Task: estimate the PBEsol+DMFT result for H₄SrTi (R-3m) (at 2 gigapascals).
Answer: electronic heat capacity coefficient γ 7.764 mJ/(mol K²)

Q: What does PBEsol+DMFT give for Ni₅PtRh₂ (I4/mmm)?
A: The electronic heat capacity coefficient γ is 70.816 mJ/(mol K²).

Q: What does PBEsol+DMFT give for Y5TiZn6 (Immm)?
A: The electronic heat capacity coefficient γ is 32.51 mJ/(mol K²).

Task: estimate the PBEsol+DMFT result for Ag₂MgNi₃ (P-3m1) (same cell size and shape as MgPd₃Ag₂).
Answer: electronic heat capacity coefficient γ 18.006 mJ/(mol K²)

Task: estimate the PBEsol+DMFT result for B20 manganese monogermanide (MnGe).
Answer: electronic heat capacity coefficient γ 20.50 mJ/(mol K²)
When it is measured, the Sommerfeld coefficient is 16 mJ/(mol K²).

Task: estimate the PBEsol+DMFT result for Hf₂NTi₂ (Cmmm).
Answer: electronic heat capacity coefficient γ 8.490 mJ/(mol K²)

Task: estimate the PBEsol+DMFT result for Ba₄Co₃Ga₈Ni (Cm).
Answer: electronic heat capacity coefficient γ 36.64 mJ/(mol K²)

Task: estimate the PBEsol+DMFT result for the (100) surface of BaCo2Ge2 (I4/mmm) (4.0 Å film).
Answer: electronic heat capacity coefficient γ 15.675 mJ/(mol K²)

Q: What does PBEsol+DMFT give for Co₃NiPt₂ (C2/m)?
A: The electronic heat capacity coefficient γ is 146.40 mJ/(mol K²).

Task: estimate the PBEsol+DMFT result for FeSiSn (I4/mmm).
Answer: electronic heat capacity coefficient γ 3.699 mJ/(mol K²)

Q: What does PBEsol+DMFT give for Al₂Ir₃Mo (P4/mmm)?
A: The electronic heat capacity coefficient γ is 3.210 mJ/(mol K²).

Task: estimate the PBEsol+DMFT result for a (0 0 1)-oriented surface of CoSe₄Ti₂ (C2/m) (10.7-Å-thick slab).
Answer: electronic heat capacity coefficient γ 22.659 mJ/(mol K²)

Q: What does PBEsol+DMFT give for Ca₂Cr₃Ni₃P₆Sr (F222)?
A: The electronic heat capacity coefficient γ is 30.01 mJ/(mol K²).

Q: What does PBEsol+DMFT give for AlB₂Mn₂ MAB phase (Cmmm)?
A: The electronic heat capacity coefficient γ is 17.495 mJ/(mol K²).

Task: estimate the PBEsol+DMFT result for Co₅Ni (Cmmm) (+0.8% [100] uniaxial strain).
Answer: electronic heat capacity coefficient γ 106.56 mJ/(mol K²)

Q: What does PBEsol+DMFT give for Hf6PdSb (Pm-3)?
A: The electronic heat capacity coefficient γ is 15.472 mJ/(mol K²).